HfZr2ZnP in Cmc21; PBEsol; DOS within ~0.4 eV of EF: 0.722 states/eV per atom; mixing enthalpy with respect to Cmcm Zr₃ZnP and Cmcm Hf₃ZnP: -1.220 meV atom⁻¹
Ca₈Pt₅Au in I4̄, Cd atom occupying a Ca lattice site (3-fold site), sublattice concentration 1/16; HISS; DOS within ~0.4 eV of EF: 0.334 states/eV per atom
Ca4Au2S in P21/m; HSE06; DOS within ~0.4 eV of EF: 0.385 states/eV per atom
MnSe in R3̄m, S atom occupying a Se lattice site (site 1 of 2), sublattice concentration 1/12; PBEsol (remark: not the ground state); DOS within ~0.4 eV of EF: 0.758 states/eV per atom; spin polarization ratio near the Fermi energy: -14.23 %; total spin moment ms of the cell: 48.01 μ_B; largest atomic spin magnetic moment: 3.803 μ_B
Cr₂Ti₃O₈ in C2/m, at the lattice parameters of Cu₂Ti₃O₈; PBEsol; DOS within ~0.4 eV of EF: 0.325 states/eV per atom; spin polarization ratio near the Fermi energy: 37.26 %; largest atomic spin magnetic moment: 3.134 μ_B
YbFe₂Ge₂ in I4/mmm, AFM stacking of FM (001) layers; BLYP (remark: doubtful); DOS within ~0.4 eV of EF: 0.798 states/eV per atom
Ni7SnAl4 in P-3m1; PBEsol; DOS within ~0.4 eV of EF: 0.549 states/eV per atom
Au₃InSnBi in R3, neutral In-on-Bi antisite, 24-atom supercell; PBEsol; DOS within ~0.4 eV of EF: 0.418 states/eV per atom
KF2 in I4/mmm; HSE06 (remark: doubtful: the average over energy may be far from the value at the Fermi level itself, and can even change the other way); DOS within ~0.4 eV of EF: 0.824 states/eV per atom
Ta2Co in I4/mcm; PBEsol; DOS within ~0.4 eV of EF: 0.910 states/eV per atom
Sr₅RhAg₂ in P1̄; PBEsol; DOS within ~0.4 eV of EF: 0.616 states/eV per atom
Ti₃Pt in Pm3̄n, Y atom occupying a Pt lattice site, 12.5% Y doping; BLYP; DOS within ~0.4 eV of EF: 1.273 states/eV per atom
In₆NSb₂PAs₂ in Cm, +1.2% isotropic strain within the (001) plane; LDA; DOS within ~0.4 eV of EF: 0.149 states/eV per atom
HfTiTl₄Al₆ in Fmm2; HSE06; DOS within ~0.4 eV of EF: 0.358 states/eV per atom
CuCr5Se8 in F-43m, -1.2% biaxial strain in the (001) plane; PBEsol; DOS within ~0.4 eV of EF: 0.300 states/eV per atom; spin polarization ratio near the Fermi energy: 90.25 %; largest atomic spin magnetic moment: 3.287 μ_B; E_strain: 1.630 meV atom⁻¹; mean in-plane stress σ∥ (positive = tensile): -1.081 GPa
TiIr₂Ga in P4/mmm, Hf atom occupying a Ti lattice site, sublattice concentration 1/8; r2SCAN; DOS within ~0.4 eV of EF: 0.413 states/eV per atom
HfTiNbGa in Cmm2; LAK; DOS within ~0.4 eV of EF: 0.980 states/eV per atom
Mg2HfZrRh4 in P4/mmm; PBEsol; DOS within ~0.4 eV of EF: 0.315 states/eV per atom
Ca4Bi2Sb in I-42d, Cd substituting for Bi, 1 in 8; r2SCAN; DOS within ~0.4 eV of EF: 0.393 states/eV per atom
NbPt₄Se₈Te₂ in P3m1, at 0.5 gigapascals; r2SCAN+D3(BJ); DOS within ~0.4 eV of EF: 0.314 states/eV per atom
Ti₄Co in I4/m; PBEsol; DOS within ~0.4 eV of EF: 1.307 states/eV per atom
Zr4Co7Ge6 in Im-3m, Ga substituting for Co (6-fold site), 1 in 14; PBEsol; DOS within ~0.4 eV of EF: 0.667 states/eV per atom
Co2Cu3AgAl4 in Amm2; r2SCAN; DOS within ~0.4 eV of EF: 0.455 states/eV per atom; spin polarization ratio near the Fermi energy: -26.88 %; largest atomic spin magnetic moment: 1.930 μ_B
LiIrBi₂O₆ in R3, Te atom occupying a Bi lattice site (site 1 of 2), sublattice concentration 1/8; r2SCAN; DOS within ~0.4 eV of EF: 0.427 states/eV per atom
Ag2Al in P4/nmm, Pt substituting for Ag (next to 12 Ag), 1 in 16; MS0 (remark: doubtful); DOS within ~0.4 eV of EF: 0.369 states/eV per atom
Hf5Si3 in P63/mcm; r2SCAN; DOS within ~0.4 eV of EF: 0.447 states/eV per atom
B1 InP, Mg atom occupying an In lattice site, sublattice concentration 1/16; optB88-vdW; DOS within ~0.4 eV of EF: 0.523 states/eV per atom
Ti5Ru6Sb in Immm, neutral Ti vacancy (site 3 of 3), 24-atom cell; PBEsol (remark: doubtful: the average over energy may be far from the value at the Fermi level itself, and can even change the other way); DOS within ~0.4 eV of EF: 0.451 states/eV per atom
Y4SiSe3 in I4/mmm, neutral Si vacancy, 32-atom cell; OFR2; DOS within ~0.4 eV of EF: 0.427 states/eV per atom
CaAu6Ge2 in P4/mmm, neutral Au vacancy (14-fold site), 36-atom cell; r2SCAN+rVV10; DOS within ~0.4 eV of EF: 0.305 states/eV per atom
Ba₂MnTeO₆ in P4/mmm, P4/mmm ordered phase, 33% dissimilar pairs; PBEsol; DOS within ~0.4 eV of EF: 0.122 states/eV per atom; spin polarization ratio near the Fermi energy: 41.68 %; largest atomic spin magnetic moment: 3.072 μ_B; total energy with respect to the Fm3̄m-ordered phase: 7.608 meV atom⁻¹ [lab value: Ba2MnTeO6 (Fm-3m): ordered moment 4.34 μB (for Mn, 2.1 K, neutron powder diffraction)]
TaNb₂CrN₂ in P4/nmm, Mn atom occupying a Cr lattice site, sublattice concentration 1/8; HSE06; DOS within ~0.4 eV of EF: 0.393 states/eV per atom